DFT results

MgPtO3 (space group #63) by HSE06 hybrid DFT -> calculated band-gap energy 3.33 eV
Ba2LaTaSe6 (space group #148) by HSE06 hybrid DFT -> calculated band-gap energy 1.38 eV
PmHBr2 (space group #160) by HSE06 hybrid DFT (remark: 4f levels left out) -> calculated band-gap energy 4.61 eV
GeSi7C8 (space group #115) by r2SCAN meta-GGA -> calculated band-gap energy 1.68 eV
AgBi2CuO2Se2 (space group P-4m2) by HSE06 hybrid DFT -> calculated band-gap energy 1.15 eV
Nb4S3Se5 (space group #156), +2.4% uniaxial strain along [1-100] by HISS -> calculated band-gap energy 0.00 eV
Ce2NdY3N6 (space group #12) by HSE06 hybrid DFT (remark: 4f levels left out) -> calculated band-gap energy 0.00 eV
BeZnSeTe (space group #160), +4.5% uniaxial strain along [1-100], other dimensions held by r2SCAN meta-GGA -> calculated band-gap energy 1.63 eV
Li2MgHgF6 (space group #146), +1% uniaxial strain along [0001] by HLE17 -> calculated band-gap energy 4.43 eV
Ca3STe2 (space group #164), (11-20) slab, 4.3 Å film by DFT (PBEsol) -> calculated band-gap energy 2.44 eV
Sr2MgZn3Al4 (space group #115) by r2SCAN meta-GGA -> calculated band-gap energy 0.00 eV
Hg8Cd7NbTe8S8 (space group #1) by HSE06 hybrid DFT -> calculated band-gap energy 0.00 eV
Cu2InAlSe2S2 (space group #1) by HSE06 hybrid DFT -> calculated band-gap energy 1.73 eV
Ba3MoO6 (space group #12), (010) slab, 9.1 Å film by HISS (remark: doubtful: the cells may differ in a second way, such as a distortion that only some of them made, so their differences needn't come from the stated change) -> calculated band-gap energy 3.55 eV
KLi2P (space group #166) by r2SCAN0 -> calculated band-gap energy 2.21 eV
CoPtNi2Al4 (space group I4mm) by HSE06 hybrid DFT -> calculated band-gap energy 0.00 eV
CdZn3Se4 (space group #215) by DD-r2SCANH -> calculated band-gap energy 2.31 eV [observed: CdZn3Se4 (alloy, F-43m): band gap = 2.46 eV (film, 15 K, photoluminescence)]
beryllium tungstate (space group #223) by HSE06 hybrid DFT -> calculated band-gap energy 6.20 eV
TaNiS3 (space group #11) by r2SCAN+rVV10 -> calculated band-gap energy 0.00 eV
Ti6PtGe2 (space group #189), (10-10) slab, 6.2 Å film by r2SCAN+SOC -> calculated band-gap energy 0.00 eV
Sr3EuN2I2 (space group #156) by HSE06 hybrid DFT -> calculated band-gap energy 1.56 eV
SnSi2O5 (space group #52) by HSE06 hybrid DFT -> calculated band-gap energy 4.60 eV
Ti2Ge (space group I4/mcm) by DFT-LDA -> calculated band-gap energy 0.00 eV
AuC2N3 (space group #63) by GW (G0W0@PBE) -> calculated band-gap energy 3.93 eV
Fr2In(IO3)6 (space group #148) by HSE06 hybrid DFT -> calculated band-gap energy 0.00 eV
Rh2In2Sn (space group #164) by HSE06 hybrid DFT -> calculated band-gap energy 0.00 eV
SnI2O6F2 (space group #4) by r2SCAN+rVV10 -> calculated band-gap energy 4.01 eV [observed: band gap = 4.08 eV]
Li2MoO3(TeO3) (space group #14) by HSE06 hybrid DFT -> calculated band-gap energy 4.26 eV
Hf2TiSiC4 (space group #156), P3m1 order with 10% unlike pairs by evGW0@r2SCAN -> calculated band-gap energy 1.19 eV
trirutile nickel tantalate by HSEsol -> calculated band-gap energy 4.19 eV
C8H8O4F2 (space group #2) by r2SCAN+rVV10 -> calculated band-gap energy 2.47 eV
HfNbIr6 (space group #225) by PBEsol+DMFT -> calculated band-gap energy 0.00 eV